First-principles data

Sn2Ge5Te7 (space group No. 166) (uniaxially strained by +1% along [0001]) was studied in PET-OMAD-S (machine-learned potential), where its average volume per atom equals 27.1 Å3/atom.
C15 yttrium dialuminide was studied in GGA-PBEsol, where its average volume per atom equals 19.8 Å3/atom.
Within r²SCAN, wurtzite gallium arsenide (biaxially strained by -0.5% in the (11-20) plane) is found to have an average volume per atom of 22.6 Å3/atom. As measured, unstrained GaAs (F-43m) has a volume of 22.59 Å³/atom (diffraction).
Within r²SCAN, LuLiO2 (space group No. 141) (biaxially strained by -0.75% in the (110) plane) is found to have an average volume per atom of 11.8 Å3/atom.
Within r2SCAN+rVV10, C6H14Mn2N2O10P2 (space group No. 14) is found to have an average volume per atom of 9.0 Å3/atom. Experiment gives it a volume of 9.28 Å³/atom (293 K, diffraction).
Within r²SCAN, GaRh2LaGe (space group No. 107) is found to have an average volume per atom of 18.8 Å3/atom.
Within r2SCAN+rVV10, SrI2·6H2O (space group No. 150) is found to have an average volume per atom of 12.6 Å3/atom.
Within r2SCAN+rVV10, CuRhHfSi2 (space group No. 119) is found to have an average volume per atom of 14.4 Å3/atom.
Within PET-OMat-S (machine-learned potential), IrPd2CoGe8 (space group No. 5) is found to have an average volume per atom of 16.8 Å3/atom.
La2Se3S (space group No. 44) was studied in GGA-PBEsol, where its average volume per atom equals 27.7 Å3/atom.
Within r2SCAN+rVV10, Pt2SbS6 (space group C2/m) is found to have an average volume per atom of 20.8 Å3/atom.
Mg2Ni3Si (space group R-3m) (-2% uniaxial strain along [0001]) was studied in PET-MAD-S 1.6 (machine-learned potential), where its average volume per atom equals 12.7 Å3/atom.
Mg2Ni3Sn (space group P63/mmc) was studied in r²SCAN, where its average volume per atom equals 14.8 Å3/atom.
Within r²SCAN, Al3Au4 (space group No. 139) is found to have an average volume per atom of 16.5 Å3/atom.
copper(I) dicyanamide (CuC2N3) (space group No. 63) was studied in PET-MAD-S 1.6+D3(BJ) (machine-learned potential), where its average volume per atom equals 13.2 Å3/atom.
Within r2SCAN+U, Tutton salt Cs2Cr(SO4)2·6H2O is found to have an average volume per atom of 12.0 Å3/atom. Measurements on it find a volume of 11.90 Å³/atom (100 K, diffraction).